DFT results

Within r²SCAN+rVV10, CsInGeCl6 in P312 is found to have a ΔE_hull of 63 meV/atom, a cohesive energy per atom of 3.19 eV atom⁻¹ and a calculated density of 2.93 g cm⁻³.
Within r²SCAN+U, RbAgNpBr6 in No. 163 is found to have a ΔE_hull of 15 meV/atom and a calculated density of 4.30 g cm⁻³.
Within r²SCAN+rVV10 with HSE06 band edges, a vertical tungsten ditelluride/PtSeTe heterostructure of monolayers (remark: this method failed a lab check: barrier for holes) is found to have a ΔEv (PtSeTe relative to WTe2) of -0.036 eV.
amorphous Si60Al24Zn16 oxide was studied in r²SCAN+rVV10 (remark: a learned potential made the glass), where its mass density (ρ) equals 2.847 g cm⁻³, its elastic modulus equals 80.758 GPa, its mean cationic coordination number ⟨CN⟩ equals 4.100, its mean nearest-neighbour bond distance equals 1.724 Å and its per-atom formation energy equals -2.826 eV atom⁻¹.
Within r²SCAN+rVV10 with HSE06 band edges, boron phosphide (110) on strontium pyroborate (001) is found to have a ΔEv (BP relative to Sr2B2O5) of 2.43 eV and a ΔEc (BP relative to Sr2B2O5) of -1.79 eV.
Ne in No. 229 (under biaxial strain of +3% in the (001) plane) was studied in rVV10, where its calculated Eg^dir equals 11.72 eV. As measured, unstrained Ne (solid, Fm-3m) has a band gap of 21.58 eV.
Within r2SCAN, SrZrGeO5 in No. 15 (for T = 300 K) is found to have a third-order anharmonic force in classically sampled thermal configurations as a percent of the harmonic force of 16, a percentage contribution of four-phonon processes to the scattering of heat-carrying phonons of 15 and an off-diagonal contribution to lattice thermal conductivity in percent of 23.
K3Cu3Th2S7 in Cmcm was studied in PBE0, where its calculated VBM–CBM gap equals 3.14 eV. Experiment gives it an optical gap of 2.49 eV (at an unstated temperature, by optical spectroscopy).